According to PBEsol, RhBe2 (space group I4/mmm) has a bulk resistivity at room temperature of 10 μΩ·cm.
According to r2SCAN, Hf2TiC3 (space group P-3m1) has a bulk resistivity at room temperature of 14 μΩ·cm.
According to r2SCAN, hcp Mg (space group P63/mmc) (at 2 GPa) has a bulk resistivity at room temperature of 4 μΩ·cm. In experiments on Mg (P63/mmc) at ambient pressure, the resistivity is 4.46 μΩ cm (298 K, 99.80% pure).
At the PBEsol level, MgPd2Sn2 (space group P-3m1) shows a bulk resistivity at room temperature of 11 μΩ·cm.
At the r2SCAN level, AlMoC2 (space group P-6m2) shows a bulk resistivity at room temperature of 11 μΩ·cm.
According to r2SCAN, hexagonal TaB2 has a bulk resistivity at room temperature of 12 μΩ·cm. When it is measured, the resistivity is 14 μΩ cm.
According to PBEsol, gamma-TiAl (space group P4/mmm) (-0.8% [110] uniaxial strain) has a bulk resistivity at room temperature of 20 μΩ·cm. In the lab, unstrained TiAl (phase not stated) shows a resistivity of 48.5 μΩ cm (fused sample).
According to PBEsol, CaPtGe (space group P213) has a bulk resistivity at room temperature of 39 μΩ·cm.
At the PBEsol level, α-Ga (at 10 gigapascals) shows a bulk resistivity at room temperature of 10 μΩ·cm. When Ga (Cmce) at ambient pressure is measured, the resistivity is 15 μΩ cm (298 K).
At the r2SCAN level, IrCu (space group P4/mmm) shows a bulk resistivity at room temperature of 16 μΩ·cm.
According to PBEsol, Ni4PdInP (space group P4/mmm) has a bulk resistivity at room temperature of 13 μΩ·cm.
According to PBEsol, cubic NbC has a bulk resistivity at room temperature of 18 μΩ·cm. Experimentally, NbC (Fm-3m) has a resistivity of 35 μΩ cm (295 K, handbook value).